DFT results

Ni8 Si1(211) surface in I4/mmm, tetragonal / DFT-PBEsol / workfunction 4.7 eV
Fd-3m PrPt2(111) on Fm-3m Al(111) / r2SCAN+rVV10 / work of separation (WoS) 3.02 J/m2 / shortest nearest-neighbor distance across the interface 2.47 angstrom / contact potential V<sub>c</sub> -0.22 eV
C2 Ta1 V2 in C2/c, monoclinic, keeping the Zr<sub>2</sub>TaC<sub>2</sub> lattice / DFT-r2SCAN / density of states within about 0.2 eV of the Fermi energy 0.477 states/eV per atom / spin polarization near E<sub>F</sub> -11.09 % / modulus of rigidity (Hill average) 63.24 GPa / Hill-averaged Young's modulus 82.74 GPa / largest local magnetic moment (spin contribution) 1.461 μ_B / Poisson's ratio from the Hill-averaged bulk and shear moduli -0.346
F4 La2 Te1 in R-3m, rhombohedral / DFT-r2SCAN / La c-axis RMS displacement at 298 K 0.081 angstrom / rms vibrational amplitude of lanthanum in a direction perpendicular to c at 298 K 0.076 angstrom / Te c-axis RMS displacement at 298 K 0.078 angstrom / rms vibrational amplitude of tellurium in a direction perpendicular to c at 298 K 0.094 angstrom / F c-axis RMS displacement at 298 K 0.115 angstrom / rms vibrational amplitude of fluorine in a direction perpendicular to c at 298 K 0.101 angstrom
Cr2 O8 Ta1 Zr1 in Cmmm, orthorhombic / DFT-r2SCAN / net spin moment 0.4 μB per atom
In2 Ni1 Pd1 Pt2 Y2 in P3m1, trigonal, (2+2) SL / MACE-MPA-0 (machine-learned potential) / mean atomic volume 20 Å^3/atom
Br8 Co1 Li6 in Fm-3m, cubic / r2SCAN+U / E<sub>f</sub> -1.5 eV atom⁻¹
Ta4Pt4C3 in P-3m1, no spin / DFT-r2SCAN / E<sub>f</sub> -0.4 eV atom⁻¹
C<sub>22</sub>H<sub>46</sub>N<sub>6</sub>S<sub>2</sub> in P-1, triclinic / r2SCAN+rVV10 shifted to the HSE06 gap / direct optical absorption onset E<sub>onset</sub> at 1 μm⁻¹ 5.23 eV / calculated absorption threshold measured from the band-gap energy 0.04 eV / direct optical absorption onset E<sub>onset</sub> at 10 μm⁻¹ 5.42 eV / direct-transition absorption coefficient α(589 nm) 0.00 per μm / photovoltaic efficiency limit of a 0.5 μm film from direct optical transitions 0.0 %
Co1 Mn1 Pt2 in P4/mmm, tetragonal / DFT-r2SCAN / Mn-3d N(E<sub>F</sub>) per eV per Mn atom 0.26 / Co-3d N(E<sub>F</sub>) per eV per Co atom 0.43 / Pt-5d N(E<sub>F</sub>) per eV per Pt atom 0.20
As1 Lu4 Se2 Si1 in I-4m2, tetragonal / DFT-PBEsol / shear modulus G 58 GPa / E 140 GPa
Mo1 S8 W3 in P-6m2, hexagonal / r2SCAN+rVV10 and r2SCAN (remark: signs depend on the cell's orientation) / piezoelectric matrix element e<sub>22</sub> (stress-charge form) -0.04 C/m2
As1 Se2 Te1 in P1, triclinic / DFT-HSE06 / calculated electronic band gap 1.0 eV
F3 Rh1 in R-3c, rhombohedral, interstitial H (H<sub>i</sub>), under the most favorable growth conditions for the defect / r2SCAN with HSE06 band edges / formation energy E<sub>f</sub> of the defect with charge +1 for a Fermi level at the top of the valence band -0.35 eV / formation energy E<sub>f</sub> of the defect with charge 0 for a Fermi level at the top of the valence band 1.71 eV
Al1 As1 Ga3 P3 in Amm2, orthorhombic / DFT-r2SCAN / minimum optical phonon frequency ω<sub>min</sub> at the Γ point (imaginary modes negative) 78.68 cm^-1 / mean phonon thermal conductivity κ<sub>ph</sub> at a temperature of 300 K 47.17 W m⁻¹ K⁻¹ / average κ<sub>L</sub> at 300 K (isotopically pure) 48.66 W m⁻¹ K⁻¹
Ca1 O4 W1 in I4<sub>1</sub>/amd, tetragonal / DFT-HSE06 (remark: doubtful: it includes the strain energy of another functional's geometry) / E<sub>f</sub> -2.6 eV atom⁻¹; vs experiment: Ca1 O4 W1 (I41/a): formation enthalpy -392.5 kcal/mol, or -2.837 eV/atom (298 K)
Ge3 Si6 Sn1 in Imm2, orthorhombic, -1.5% (100) biaxial strain / GFN1-xTB (tight binding) / mean atomic volume 23 Å^3/atom
ScBiO3 in Cc, -3% biaxial strain in the (001) plane / DFT-r2SCAN / mean atomic volume 13 Å^3/atom; vs experiment: unstrained ScBiO3 (C2): volume 13.73 Å³/atom (diffraction)
Ag4 Au3 Sn2 in C2/m, monoclinic / DFT-r2SCAN / imaginary part of the dielectric constant due to interband transitions at 0.5 eV 108 / imaginary part of the dielectric constant due to interband transitions at 0.75 eV 69 / imaginary part of the dielectric constant due to interband transitions at 1 eV 41 / imaginary part of the dielectric constant due to interband transitions at 1.25 eV 28 / imaginary part of the dielectric constant due to interband transitions at 1.5 eV 22 / imaginary part of the dielectric constant due to interband transitions at 2 eV 13
Fe1 Si2 Zr2 in C2/m, monoclinic / DFT-r2SCAN / shortest Fe–Si distance 2.29 angstrom / shortest Zr–Si distance 2.72 angstrom
MgAs2O6 in P-31m, at 600 K / DFT-r2SCAN / a-axis κ<sub>ph</sub> within one 100 nm crystallite 8.8 W m⁻¹ K⁻¹ / lattice thermal conductivity κ<sub>L</sub> of an individual 100 nm crystallite along the b axis 8.8 W m⁻¹ K⁻¹ / c-axis κ<sub>ph</sub> within one 100 nm crystallite 3.4 W m⁻¹ K⁻¹
Ba2 Ca1 O6 U1 in P2<sub>1</sub>/c, monoclinic, temperature: 300 / Boltzmann equation in PBEsol / isotropic average of κ<sub>ph</sub> at T = 300 K from the Peierls-Boltzmann equation at the PBEsol level 1.65 W m⁻¹ K⁻¹ / PBEsol Boltzmann-transport lattice thermal conductivity κ<sub>l</sub> along the lowest-κ direction at 300 K 1.60 W m⁻¹ K⁻¹ / ratio of κ<sub>ph</sub> in the most conductive direction to that in the least conductive (300 K, Boltzmann equation, PBEsol) 1.09 / mean relative phonon linewidth at 300 K (BTE, PBEsol) 4.60 % / ratio of off-diagonal to total phonon thermal conductivity at 300 K in a PBEsol BTE calculation 22.07 %
ScRhAl2 in Pnma / DFT-r2SCAN / mean atoms-in-molecules (AIM) charge on Sc 1.56 e / mean atoms-in-molecules (AIM) charge on Rh -3.90 e / mean atoms-in-molecules (AIM) charge on Al 1.17 e
Cl1 Ho1 S1 in Pmmn, orthorhombic, +1.5% uniaxial deformation along [001] / rev-vdW-DF2 / largest local magnetic moment (spin contribution) 3.744 μ_B